Simulation summary

## AgPtAuO2 (P2/m, no. 10)
DFT (r2SCAN) results
energy relative to competing phases: 40 meV/atom
D(EF): 0.28 per eV per atom

## scheelite-type BaMoO4 (I41/a)
DFT (r2SCAN) results
formation energy per atom: -2.76 eV atom⁻¹
experiment: formation enthalpy = -1550 kJ/mol (scheelite, tetragonal, powder, 298.15 K, solution calorimetry)

## BaTbPuO6 (P-31c)
DFT (r2SCAN) results
volume: 17.7 Å3/atom

## ABW-type CsAlSiO4
DFT (r2SCAN) results
maximum longitudinal piezoelectric stress coefficient: 0.22 C m⁻²
magnitude of the hydrostatic piezoelectric coefficient dh: 0.6 pC/N
highest thickness coupling coefficient k_t²: 0.6 %
maximum effective transverse piezoelectric coefficient e31,f: 0.35 C m⁻²
maximum harvesting FOM (e31,f)²/(ε_0ε_r): 1.9 GPa

## CoTaTe2 (P3m1, no. 156)
r2SCAN+rVV10 shifted to the HSE06 gap results
static refractive index n(0): 3.97
clamped-ion dielectric permittivity ε(∞): 15.8
refractive index n (λ = 589 nm): 3.87
optical anisotropy Δn in the long-wavelength limit: 0.619
optical birefringence at 589 nm: 0.858
absorption threshold for vertical transitions at α = 1 μm⁻¹: 1.13 eV

## Ta4Nb5Ru (P4/mmm, no. 123)
DFT (r2SCAN) results
L*: 80
a* (CIELAB colour): 3
b*: 5
CIELAB chroma C*: 6

## YbRhSn (P-62m, no. 189), (0001) face, top layer Yb3Rh, then Rh2Sn3
DFT (r2SCAN) results
electron work function: 3.00 eV

## Cs3Ge2Cl7 (I4/mmm, no. 139)
r2SCAN+rVV10 shifted to the HSE06 gap results
ordinary index no at 589 nm (E ⊥ c): 2.39
refractive index along the c axis at 589 nm: 2.10

## Mn3Ga2O8 (C2/m, no. 12)
r2SCAN+U+rVV10 results
remark: the magnetic order is undecided
net magnetic moment μ: 0.85 μB/atom

## Tl2CaInBr5 (Cmc2_1, no. 36)
r2SCAN+rVV10 results
avg. Bader vol. (Tl): 32.9 Å3
avg. Bader vol. (Ca): 13.7 Å3
avg. Bader vol. (In): 33.4 Å3
avg. Bader vol. (Br): 39.0 Å3

## InGa2Cl7 (Pna21)
r2SCAN+rVV10 results
volume: 27.1 Å3/atom

## CoPdBr4 (C2/c, no. 15)
r2SCAN+U+rVV10 shifted to the HSE06 gap results
n(589 nm) at 18° from c: 2.08
refractive index along the b axis at 589 nm: 2.44
index of refraction at 589 nm along a principal axis tilted 12° from a: 2.56

## Ca4MgAg (P4/mmm, no. 123), In_Mg, doped with 25% indium
DFT (PBEsol) results
density of electronic states g(E) within roughly 0.4 eV on either side of the Fermi level: 0.844 states/eV per atom

## BaMgSnSb2 (Cmc2_1, no. 36)
HSE06+SOC results
intrinsic Seebeck coefficient along the a axis at 300 K: -12 uV/K
intrinsic Seebeck coefficient along the a axis at 600 K: -27 uV/K
intrinsic Seebeck coefficient along the a axis at 900 K: -38 uV/K
intrinsic b-axis thermopower at 300 K: 19 uV/K
intrinsic b-axis thermopower at 600 K: 28 uV/K
intrinsic b-axis thermopower at 900 K: 27 uV/K

## LaInOSe2 (Aem2)
DFT (r2SCAN) results
effective mass of electrons along the crystallographic c axis: 0.76 m_0
electron effective mass along [010]: 0.77 m_0
electron effective mass along a: 8.8 m_0

## LaIrIn2 (Cmcm)
DFT (r2SCAN) results
pressure coefficient of the highest-frequency mode: 3.2 cm-1/GPa
Gruneisen parameter of the highest phonon mode: 1.90
minimum mode Grüneisen parameter for frequencies at or above 50 cm-1: 1.3
bulk modulus: 89 GPa

## Cr2RuPt9 (P4/mmm)
DFT (r2SCAN) results
remark: metallic, and in good metals electrons carry most of the heat
Pugh's ratio B/G: 2.64
vl: 4.41 km/s
transverse wave speed cT: 2.21 km/s
Debye velocity: 2.48 km/s
Debye temperature: 300 K
minimal lattice thermal conductivity (k_min): 0.81 W/m-K

## Mg4Sn5 (I4/mmm, no. 139)
DFT (r2SCAN) results
wavelength of the reflectance dip: 600 nm
reflectance at the dip: 77 %

## Sc2GeS (R-3m)
DFT (r2SCAN) results
remark: metallic, and in good metals electrons carry most of the heat
electronic thermal conductivity from the Wiedemann–Franz law at 300 K: 28 W/m-K
Pugh's ratio B/G: 1.66
vl: 6.09 km/s
transverse wave speed cT: 3.52 km/s
Debye velocity: 3.91 km/s
Debye temperature: 433 K
minimal lattice thermal conductivity (k_min): 1.0 W/m-K

## Ba3WO5Br2 (Cmcm, no. 63)
DFT (r2SCAN) results
m*_DOS (electrons): 4.6 m_0
effective density of states at the conduction band edge at 300 K: 2.5e+20 cm^-3
splitting between the lowest and second-lowest conduction bands: 0.01 eV
hole mass: 2.8 m_0
mh* (DOS): 4.0 m_0
VB effective density of states at 300 K: 2e+20 cm^-3

## SrAu(SeO3)2 (C2/c)
DFT (r2SCAN) results
volume: 16.6 Å3/atom

## Na3ScPu2Te6 (C2/m, no. 12)
hybrid DFT (HSE06) results
computed direct gap Eg^dir: 1.82 eV

## amorphous (ZnO)0.477(In2O3)0.163(SnO2)0.279(WO3)0.081
r2SCAN+rVV10 results
remark: a learned potential made the glass
Cahill-Pohl minimum thermal conductivity at 300 K: 0.84 W/m-K
κ_min (Cahill-Pohl, high-T limit): 0.92 W/m-K
longitudinal wave velocity: 4.59 km/s
transverse acoustic velocity: 2.26 km/s

## Ti2Te (Cmcm, no. 63)
DFT (r2SCAN) results
computed fundamental gap including spin–orbit effects: 0.00 eV

## interface of PbTi0.25Ge0.75O3 with sodium antimonate grown on NaNbO3(001)
a dielectric-dependent hybrid+SOC results
barrier height for holes going from PbTi0.25Ge0.75O3 to NaSbO3: 1.77 eV
computed Eg(PbTi0.25Ge0.75O3): 2.70 eV
computed Eg(NaSbO3): 3.48 eV

## Ba2CaCu2ZnO6 (P4/mmm, no. 123)
r2SCAN and HSE06 results
static relative permittivity: 11.3

## Zr2WO4(PO4)2 (Pbcn, no. 60), N_O, 8d site (0.07, 0.35, 0.87)
hybrid DFT (HSE06) results
(+/2+) CTL above the VBM: 0.98 eV
(+/2+) CTL below the CBM: 4.30 eV
(0/+) CTL above the VBM: 1.27 eV
(0/+) CTL below the CBM: 4.01 eV
(−/0) CTL above the VBM: 2.00 eV
(−/0) CTL below the CBM: 3.28 eV

## PtNiSb4 (P2/m, no. 10)
DFT (PBEsol) results
remark: without LO-TO splitting
ω_max(Γ): 250 cm^-1

## Na3Sc2UTe6 (C2/m)
r2SCAN+rVV10 results
Vzz at the Sc nucleus: -0.38 ×10²¹ V/m²
η of the EFG at Sc: 0.03
modulus of the scandium nuclear quadrupole coupling e²Qq/h: 2.00 MHz
highest nuclear quadrupole resonance frequency of scandium: 0.429 MHz

## InAl3N2P2 (P3m1, no. 156), (11-20) face, slab thickness = 3.5 Å
hybrid DFT (HSE06) results
remark: doubtful: it includes the strain energy of another functional's geometry
specific surface energy: 0.16 J m⁻²

## CdGaSbSe (R3m, no. 160), Va_Sb
DD-RSH-CAM results
remark: further charges may be stable
(+/3+) CTL above the VBM: 0.36 eV
(+/3+) CTL below the CBM: 0.78 eV
(−/+) CTL above the VBM: 0.68 eV
(−/+) CTL below the CBM: 0.45 eV
(3−/−) CTL above the VBM: 1.13 eV
(3−/−) CTL below the CBM: 0.01 eV

## SrPdPt2 (R-3m, no. 166)
DFT (r2SCAN) results
bulk elastic modulus: 137 GPa